DFT results

r2SCAN+U gives monoclinic Cr3Mo2O12 (Cm) a total magnetic moment per atom of 0.35 μ_B/atom.

r²SCAN gives orthorhombic ErP5O14 an electron band mass of 0.54 mₑ.

PET-MAD-S 1.6+D3(BJ) (machine-learned potential) predicts that hexagonal H (P6_3/mmc) (at 2 GPa) has a lowest optical phonon frequency at Γ (imaginary shown as negative) of -352.0 1/cm.

HSE gives the complex formed by a Ge vacancy and C on the Si site (V(Ge)–C(Si)) in zinc-blende Si0.5Ge0.5 (F-43m) (an ordered alloy) (remark: C_Si–v_Ge(0) can rearrange into a lower defect; C_Si(0) can rearrange into a lower defect; v_Ge(0) can rearrange into a lower defect) a binding energy Eb for EF at the VBM (isolated defects minus complex) of 0.27 eV and a binding energy Eb for neutral defects (isolated defects minus complex) of 0.27 eV.

r2SCAN+rVV10 gives tetragonal K5PdO2I (P4/mmm) an electron DOS effective mass of 1.5 mₑ, an effective density of states for electrons at T = 300 K of 4.6e+19 cm^-3, an energy separation to the next conduction band of 1.80 eV, a hole mass of 9.8 mₑ, a hole DOS effective mass of 11 mₑ and a NV (300 K) of 9.7e+20 cm^-3.

r2SCAN+rVV10 predicts that orthorhombic Y5Sb4S (Immm) has a CIE 1976 lightness of 67, a CIE 1976 a* coordinate of 0.00, a CIE b* of 0.00 and a C*ab of 0.00.

r2SCAN+U ΔSCF, scaled to measurement gives Rb4Sr2ZrNbO7N (P1) an estimated E_abs (Ce³⁺, lowest 4f→5d) of 3.04 eV.

DD-RSH-CAM predicts that a S vacancy (V(S)) in tetragonal Cu2AlBS4 (I-4) has an E(0/2+) - E_VBM of 1.04 eV, an E_CBM - E(0/2+) of 2.53 eV, an E(−/0) - E_VBM of 2.69 eV, an E_CBM - E(−/0) of 0.88 eV, an E(2−/−) - E_VBM of 3.39 eV and an E_CBM - E(2−/−) of 0.18 eV.

HSE predicts that the (010) surface of orthorhombic ZnBeSe2 (Pmc2_1) (outermost layer Se, subsurface Be, from the bulk band edges) has a surface EA of 2.87 eV.

r²SCAN gives TiO2-II (Pbcn) an atomic volume of 10.2 Å³ per atom. As measured, TiO2 (P42/mnm) has a volume of 10.41 Å³/atom (diffraction).

r²SCAN gives the (110) surface of cubic Nb6PtAl (Pm-3) a vacuum work function of 4.01 eV.

r2SCAN+rVV10 gives BaYCuSe3 (Cmcm) (remark: without LO-TO splitting) a highest-frequency Γ mode without LO–TO splitting of 210 1/cm.

r²SCAN predicts that rhombohedral ScRh4Zn3 (R-3m) has an ε′(633 nm) of 0.02 and a dielectric loss factor ε″ at 633 nm wavelength of 17.

r2SCAN+rVV10 gives Na3Sr3AlP4 (P63mc) a ⟨V_Bader⟩(Na) of 11.3 Å^3, a ⟨V_Bader⟩(Sr) of 19.9 Å^3, a ⟨V_Bader⟩(Al) of 6.5 Å^3 and a ⟨V_Bader⟩(P) of 44.5 Å^3.

r²SCAN gives the (10-12) surface of trigonal LiScTe2 (P-3m1) a surface formation energy of 0.37 J/m2.

r²SCAN gives hexagonal Mn4InAlC2 (P-6m2) a bulk modulus of 144 GPa.

r²SCAN predicts that orthorhombic HfTiAs2Te2 (Imm2) has a Drude plasma frequency of 1.51 eV, a square root of the mean-square Fermi velocity of 4.14 ×10⁵ m/s, a product of electrical resistivity ρ and carrier mean free path λ of 94.0 ×10⁻¹⁶ Ω m², an ωp,min of 1.24 eV, a max. plasma freq. of 1.82 eV and a resistivity × MFP along the best axis of 70.0 ×10⁻¹⁶ Ω m².

HSE06 with spin–orbit coupling predicts that hole transport in orthorhombic BaSrZnAs2 (Cmc2_1) has a Seebeck coefficient at 300 K and a carrier concentration of 1e+18 cm⁻³ of 402 μV K⁻¹, a Seebeck coefficient at 300 K and a carrier concentration of 1e+19 cm⁻³ of 218 μV K⁻¹, a Seebeck coefficient at 300 K and a carrier concentration of 1e+20 cm⁻³ of 103 μV K⁻¹ and a Seebeck coefficient at 300 K and a carrier concentration of 1e+21 cm⁻³ of 33 μV K⁻¹.

HSE predicts that S on the O site (S(O)) in amorphous O0.6667Hf0.1667Si0.1667 (mean over sites) (remark: this method missed its lab check; a learned potential made the glass) has an unrelaxed charge transition level from E_VBM, +1 → 0 in the +1 geometry of 2.99 eV, an Ec − E_vert(+1→0) of 2.95 eV, an unrelaxed charge transition level from E_VBM, 0 → +1 in the 0 geometry of 0.06 eV, an Ec − E_vert(0→+1) of 5.90 eV, an unrelaxed charge transition level from E_VBM, -1 → 0 in the -1 geometry of 4.04 eV and an Ec − E_vert(-1→0) of 1.94 eV.

r2SCAN+rVV10 gives orthorhombic K2MgBeP2 (Ibam) a closest Be–P contact distance of 2.35 angstrom, a closest Mg–P contact distance of 2.57 angstrom and a closest K–P contact distance of 3.10 angstrom.

r²SCAN gives ZrPd2Zn2 (C2/m) a principal component of the electric field gradient at the zirconium site of 9.59 ×10²¹ V/m², an EFG asymmetry parameter η at the Zr site of 0.38, an unsigned quadrupole coupling constant (QCC) of Zr of 40.8 MHz, a maximum zirconium nuclear quadrupole resonance (NQR) frequency of 11.9 MHz, a principal component of the electric field gradient at the palladium site of -4.31 ×10²¹ V/m² and an EFG asymmetry parameter η at the Pd site of 0.25.

r²SCAN gives cubic TaIrSi (F-43m) (at 600 K) a frequency below which phonons contribute 50% of κL in 100 nm grains of 92 1/cm and a frequency below which phonons contribute 90% of κL in 100 nm grains of 160 1/cm.

GGA-PBEsol predicts that orthorhombic Cs2PtI2Br2 (Pmm2) (remark: doubtful) has a hole effective mass mh* harmonically averaged over directions of 2.855 mₑ.

r²SCAN gives NaCeRhH6 (F-43m) a bare intraband plasma frequency ħω_p of 2.16 eV, a smallest eigenvalue of the unscreened plasma frequency tensor of 1.95 eV, a lowest plasmon energy of 7.51 eV, an absorptance averaged over the solar spectrum in the opaque limit of 74 %, a luminous transmittance T_lum for a 10 nm thin film of 76 % and an avg. Im ε_inter for λ from 800 to 2500 nm of 6.9.